Calculated properties

formula  symmetry  case  theory  average volume per atom [Å^3/atom]  measured
rock-salt LiBr  -  -  DFT-r2SCAN  20.6  volume 20.81 Å³/atom (diffraction)
tetragonal URb4O5  I4/m  -  DFT-r2SCAN  23.7  -
γ-AlTi  P4/mmm  -  DFT-PBE  16.2  -
Cs6Tl2Pb3Sn4  P1  -  DFT-r2SCAN  51.1  -
tetragonal AcNaO2  I41/amd  -  DFT-r2SCAN  18.3  -
rhombohedral B6P  R-3m  -  WC  8.7  -
rhombohedral KPF6  R-3  -  r²SCAN+rVV10  12.4  KPF6 (Pa-3): volume 14.32 Å³/atom (diffraction)
6H-SiC  P63mc  +1.5% uniaxial strain along [0001]  PET-OMat-S (machine-learned potential)  10.6  unstrained SiC (6-layer polytype, P63mc): volume 10.36 Å³/atom (diffraction)
rhombohedral Sc2TeI2  R-3m  -  r²SCAN+rVV10  30.3  -
RbPbCl3  Pnma  -  r²SCAN+rVV10  30.1  -
rhombohedral Ag5BrF4  R-3m  -  r²SCAN+rVV10  14.9  -
tetragonal WRuN  P4/nmm  -  DFT-PBE  11.6  -
tetragonal ordered Ga0.25Al0.75Sb  P-4m2  -  DFT-PBEsol  29.2  -
trigonal Sb2Se3  P-3m1  -  DFT-HSE06  29.3  Sb2Se3 (Pnma): volume 27.09 Å³/atom (diffraction)
rhombohedral MoWTaC2  R3m  -  DFT-r2SCAN  12.0  -
trigonal Ag2BaS2  P-3m1  -  vdW-DF-C09  23.0  volume 23.97 Å³/atom (diffraction)
Si3As2O9  I-43m  -  r²SCAN+rVV10  12.8  -
HfZr3N4  Pm-3m  -  DFT-PBEsol  11.7  -
GdZnSi  I41md  -  DFT-r2SCAN  20.0  -
cubic Rh8Th3Y5  Pm-3m  -  r²SCAN+rVV10  20.8  -
cubic MnNiF6  Fm-3m  -  DFT-HSE06  13.6  -
Cs2LiYF6  Fm-3m  -  r²SCAN0  16.8  -
trigonal Co2MnTa  P3m1  -  DFT-r2SCAN  12.8  -
tetragonal PbPd2Li4Ge  I-42d  -  DFT-r2SCAN  15.3  -